Simulation summary

- Ba2PtAuZn intermetallic (P21/m): r²SCAN energy above the hull (EAH) 70 meV/atom, crystal binding energy relative to isolated atoms 3.62 eV atom⁻¹, N(EF) 0.63 per eV per atom, unenhanced Sommerfeld coefficient γ 7.45 mJ/(mol K²), density 8.23 g/cm^3, energy of formation including the spin-orbit interaction -0.668 eV atom⁻¹
- L10 IrNb: PBEsol+DMFT coefficient of the T-linear term in the electronic heat capacity 3.956 mJ/(mol K²)
- BaMgZn4Al2 intermetallic (R-3m): r²SCAN energy above the hull (EAH) 110 meV/atom, crystal binding energy relative to isolated atoms 2.24 eV atom⁻¹, N(EF) 0.34 per eV per atom, unenhanced Sommerfeld coefficient γ 6.40 mJ/(mol K²), density 4.76 g/cm^3
- cerium ruthenium silicide (CeRu3Si2) (P6/mmm): r²SCAN energy above the hull (EAH) 93 meV/atom, crystal binding energy relative to isolated atoms 6.06 eV atom⁻¹, N(EF) 0.90 per eV per atom, unenhanced Sommerfeld coefficient γ 12.72 mJ/(mol K²), density 8.51 g/cm^3 [lab value: Sommerfeld coefficient = 39 mJ/(mol K²)]
- strontium nickel copper phosphide (Sr2NiCuP2) (P-6m2), (11-20) surface, 7.9 Å thick layer: PBEsol+DMFT coefficient of the T-linear term in the electronic heat capacity 23.592 mJ/(mol K²)
- Pt2TiO6 (P42/mnm): r2SCAN+U, harmonic, at constant volume harmonic lattice specific heat at T = 298 K at the r²SCAN+U level 159.3 J/(mol K)
- CrCo2Ni5 (Pbam): r²SCAN energy above the hull (EAH) 92 meV/atom, crystal binding energy relative to isolated atoms 4.45 eV atom⁻¹, N(EF) 1.10 per eV per atom, unenhanced Sommerfeld coefficient γ 20.72 mJ/(mol K²), density 8.82 g/cm^3
- Mg5Bi intermetallic (Pmmn): r²SCAN energy above the hull (EAH) 86 meV/atom, crystal binding energy relative to isolated atoms 1.86 eV atom⁻¹, N(EF) 0.41 per eV per atom, unenhanced Sommerfeld coefficient γ 5.76 mJ/(mol K²), density 3.85 g/cm^3, energy of formation including the spin-orbit interaction -0.033 eV atom⁻¹
- magnesium iron platinum oxide (Mg2FePtO6) (R3): r2SCAN+U vib. entropy (50 K) 6 J/(mol K), vib. entropy (100 K) 31 J/(mol K), vib. entropy (200 K) 101 J/(mol K), vib. entropy (298 K) 168 J/(mol K), vib. entropy (600 K) 317 J/(mol K), vib. entropy (1000 K) 439 J/(mol K)
- aluminum selenide (Al5Se8) (F-43m): r2SCAN+rVV10, harmonic edge wavenumber ratio ν_high/ν_low for the first gap in the r2SCAN lattice vibration spectrum (1 in the absence of a gap) 1.06, phonon zero-point energy computed with the r2SCAN functional 34.6 meV/atom, entropy of lattice vibrations at 298 K at the r2SCAN level 413 J/(mol K)
- lead zirconate (PbZrO3) (Cm): r²SCAN vib. entropy (50 K) 21.0 J/(mol K), vib. entropy (100 K) 49.5 J/(mol K), vib. entropy (200 K) 100.0 J/(mol K), vib. entropy (298 K) 139.0 J/(mol K), vib. entropy (600 K) 217.5 J/(mol K), vib. entropy (1000 K) 279.0 J/(mol K)
- Sr3BO3As (P63/mmc): r²SCAN Cv (T = 50 K) 45.6 J/(mol K), Cv (T = 100 K) 98.4 J/(mol K), Cv (T = 200 K) 138.4 J/(mol K), Cv (T = 298 K) 156.8 J/(mol K), Cv (T = 600 K) 181.6 J/(mol K), Cv (T = 1000 K) 192.0 J/(mol K)
- alpha-beryllium chloride (BeCl2): r2SCAN+rVV10, harmonic edge wavenumber ratio ν_high/ν_low for the first gap in the r2SCAN lattice vibration spectrum (1 in the absence of a gap) 1.25, phonon zero-point energy computed with the r2SCAN functional 54.7 meV/atom, entropy of lattice vibrations at 298 K at the r2SCAN level 79.5 J/(mol K) [lab value: standard entropy = 82.7 J/(mol K) (orthorhombic, 298 K)]
- copper cadmium aluminum sulfide (CuCd2AlS4) (Cm): r2SCAN, harmonic edge wavenumber ratio ν_high/ν_low for the first gap in the r2SCAN lattice vibration spectrum (1 in the absence of a gap) 1.2, phonon zero-point energy computed with the r2SCAN functional 38.5 meV/atom, entropy of lattice vibrations at 298 K at the r2SCAN level 260.8 J/(mol K)
- WCoGe (P-62m): PBEsol+DMFT coefficient of the T-linear term in the electronic heat capacity 13.818 mJ/(mol K²)
- InSc4SbO (Cmcm): r²SCAN energy above the hull (EAH) 73 meV/atom, crystal binding energy relative to isolated atoms 4.83 eV atom⁻¹, N(EF) 0.53 per eV per atom, unenhanced Sommerfeld coefficient γ 8.82 mJ/(mol K²), density 5.08 g/cm^3, energy of formation including the spin-orbit interaction -1.413 eV atom⁻¹
- silver ruthenium fluoride (Ag3RuF7) (Cm): PBEsol+DMFT coefficient of the T-linear term in the electronic heat capacity 47.70 mJ/(mol K²)
- yttrium molybdenum oxide (YMoO4) (C2/c): PBEsol+DMFT coefficient of the T-linear term in the electronic heat capacity 41.862 mJ/(mol K²)
- ordered Cd0.8Zn0.2Te (R3m): r2SCAN+rVV10 vib. entropy (50 K) 20.0 J/(mol K), vib. entropy (100 K) 43.2 J/(mol K), vib. entropy (200 K) 73.8 J/(mol K), vib. entropy (298 K) 93.0 J/(mol K), vib. entropy (600 K) 127.4 J/(mol K), vib. entropy (1000 K) 152.8 J/(mol K)
- TaNbNi (Fmmm): PBEsol+DMFT coefficient of the T-linear term in the electronic heat capacity 9.423 mJ/(mol K²)
- Ba3Pd4Zn2 (C2/m): r²SCAN energy above the hull (EAH) 27 meV/atom, crystal binding energy relative to isolated atoms 3.40 eV atom⁻¹, N(EF) 0.51 per eV per atom, unenhanced Sommerfeld coefficient γ 10.89 mJ/(mol K²), density 7.10 g/cm^3
- amorphous Ge39Te32Se29: r2SCAN+rVV10 (remark: a learned potential made the glass) S_vib(300 K) 5.18 k_B per atom, ZPVE 24.2 meV/atom
- magnesium palladium arsenide (Mg2Pd9As) (P4/mmm): r²SCAN energy above the hull (EAH) 86 meV/atom, crystal binding energy relative to isolated atoms 3.98 eV atom⁻¹, N(EF) 0.78 per eV per atom, unenhanced Sommerfeld coefficient γ 22.2 mJ/(mol K²), density 9.89 g/cm^3
- Zr3Cu6Ga5 intermetallic (Immm): r²SCAN energy above the hull (EAH) 8 meV/atom, crystal binding energy relative to isolated atoms 4.30 eV atom⁻¹, N(EF) 0.37 per eV per atom, unenhanced Sommerfeld coefficient γ 12.3 mJ/(mol K²), density 7.93 g/cm^3